First-principles data

formula	symmetry	system	expt.	method	remark	result
Sr6Ca6SnSi5	P-6	-1.5% biaxial strain in the (0001) plane	-	PBE0	-	theoretical min. direct gap 1.075 eV
tetragonal Be2Mg3SSe4	I-4m2	-	-	hybrid DFT (HSE06)	-	theoretical min. direct gap 3.734 eV
tetragonal CaCuN	P42/mmc	-	-	SCAN	-	theoretical min. direct gap 0.575 eV
monoclinic ordered Ga0.75Al0.125In0.125As0.875Sb0.125	Cm	uniaxial strain ∥ [001]: -1.5%, transverse dimensions constant	-	vdW-DF2	doubtful: the gap is so narrow that the bands may be crossed or inverted	theoretical min. direct gap 0.108 eV
rhombohedral FrBaF3	R3c	-	-	TASK	-	theoretical min. direct gap 8.763 eV
trigonal SrZnO2	P3121	-	SrZnO2 (Pnma): band gap = 3.95 eV (nanostructure, optical absorption edge)	HISS	-	theoretical min. direct gap 4.725 eV; mh* (harmonic average over directions) 2.280 m₀; isotropic shear modulus μ (Hill approximation) 36.57 GPa; VRH Young's modulus 98.55 GPa; C11 164.1 GPa; C12 97.74 GPa
triclinic C4H5NO4Se	P-1	uniaxial strain ∥ [010]: +0.8%	-	DD-PBE0	-	theoretical min. direct gap 5.637 eV
monoclinic ordered K2PtSTe0.5Se0.5	Cm	-	-	hybrid DFT (HSE06)	-	theoretical min. direct gap 2.493 eV
C31H19N3	Cc	at 4.5 GPa	-	RS-DDH	-	theoretical min. direct gap 3.560 eV
tetragonal Cu2CaGeS4	I-42m	-	-	DFT (r2SCAN)	-	theoretical min. direct gap 1.674 eV
trigonal ordered Mg0.25Zn0.75S0.75Te0.25	P3m1	-	-	DFT-LDA	-	theoretical min. direct gap 0.180 eV
monoclinic ordered Hf0.5Ti0.5S1.5Se0.5	Cm	-	-	GW (G0W0@HSE06)	-	theoretical min. direct gap 1.209 eV
Sr2CaS3	P-3m1	-	-	WC	-	theoretical min. direct gap 2.896 eV
triclinic NaSbV4O12	P-1	+3% equibiaxial strain in (001)	-	hybrid DFT (HSE06)	-	theoretical min. direct gap 2.592 eV
tetragonal Ga2SiSe	I-42d	-	-	DFT (r2SCAN)	-	theoretical min. direct gap 1.477 eV
trigonal Ca2MgSe3	P-3m1	lattice fixed to that of Ca2MgS3	-	AM05	-	theoretical min. direct gap 2.824 eV
LuBiO2S	P3m1	-	-	LC-ωPBE	-	theoretical min. direct gap 8.160 eV
trigonal Ga2Al4P5As	P3m1	-	-	GW (G0W0@HSE06)	-	theoretical min. direct gap 2.957 eV
monoclinic PbCdSn2Se4	C2/m	-	-	HISS+SOC	-	theoretical min. direct gap 0.900 eV; mh* (harmonic average over directions) 0.154 m₀
hexagonal Cd6SeS5	P-62m	-	-	hybrid DFT (HSE06)	-	theoretical min. direct gap 1.479 eV
P2TeSe8	C2/m	on the lattice of P2TeS8	-	HSE06+D3	-	theoretical min. direct gap 1.240 eV
trigonal Cd4Zn2Se5Te	P3m1	1.5 GPa	-	hybrid DFT (HSE06)	-	theoretical min. direct gap 0.783 eV
hexagonal GaBNAs	P-6m2	under biaxial strain of +1% in the (0001) plane, other dimensions fixed	-	GW (G0W0@r2SCAN)	-	theoretical min. direct gap 0.618 eV
triclinic C5H5NTe3	P-1	3 GPa	-	PBE0-1/3	doubtful	theoretical min. direct gap 1.935 eV
monoclinic Ba2CdGa2O6	C2/m	-	-	PBEsol+D3(BJ)	-	theoretical min. direct gap 1.690 eV
orthorhombic ordered Mg0.25Zn0.75S0.25Se0.75	Pmm2	-	-	hybrid DFT (HSE06)	-	theoretical min. direct gap 2.805 eV
cubic Cs2InBiBr6	Fm-3m	+2% equibiaxial strain in (001)	-	GW (G0W0@r2SCAN)	-	theoretical min. direct gap 2.161 eV
Mg3BN3	P4/mmm	-1% biaxial strain in the (001) plane	-	HSE12s	-	theoretical min. direct gap 1.729 eV; median of the energy distribution of optical transitions 9.393 eV
Ga7AlTeSe7	P3m1	at 4 GPa	-	HSE06+D3	-	theoretical min. direct gap 1.688 eV
SeO2	C2/c	-	-	HSEsol	-	theoretical min. direct gap 4.253 eV
ScAuSnS4	Imma	-	-	hybrid DFT (HSE06)	-	theoretical min. direct gap 0.651 eV
Ga2O3	Pnma	+2.25% uniaxial strain along [100]	unstrained Ga2O3 (β, C2/m): smallest direct gap = 4.9 eV (ARPES)	r2SCAN+D4	-	theoretical min. direct gap 2.248 eV